Calculated properties

* CoS2 (Pnnm): r2SCAN with spin–orbit coupling spin magnetisation 0.27 T [observed: CoS2 (pyrite, Pa-3): saturation moment per atom = 0.3033 μB (single crystal, magnetometry)]
* tetragonal Fe₂Rh₃Zn (P4/mmm): r2SCAN with spin–orbit coupling spin magnetisation 1.33 T
* orthorhombic FeNiPd₄ (Cmmm): r2SCAN with spin–orbit coupling spin magnetisation 0.79 T
* monoclinic Cr₂K₃S₆Sc (C2/m): r2SCAN with spin–orbit coupling spin magnetisation 0.27 T
* cubic Co₃Mn (Pm3̄m): r2SCAN with spin–orbit coupling spin magnetisation 2.23 T [observed: Co0.75Mn0.25 (alloy, Fm-3m): saturation moment per atom = 0.5 μB (magnetisation)]
* MnCoZnGa (I-42m): r2SCAN with spin–orbit coupling spin magnetisation 0.91 T
* Ni24Pt5 (I-43m): r2SCAN with spin–orbit coupling spin magnetisation 0.68 T
* rhombohedral Fe₉HfV₂ (R3̄m): r2SCAN with spin–orbit coupling spin magnetisation 1.18 T
* monoclinic CuO₆PdY₂ (P2₁/c): r2SCAN with spin–orbit coupling spin magnetisation 0.10 T
* ScTiCoRh (P4mm): r2SCAN with spin–orbit coupling spin magnetisation 0.20 T
* Zr2FeZn3 (R-3m): r2SCAN with spin–orbit coupling spin magnetisation 0.07 T
* monoclinic MnNi₃ (C2/m): r2SCAN with spin–orbit coupling spin magnetisation 1.48 T [observed: MnNi3 (Pm-3m): saturation magnetisation = 1.09 T (0 K, atomically ordered, absolute saturation)]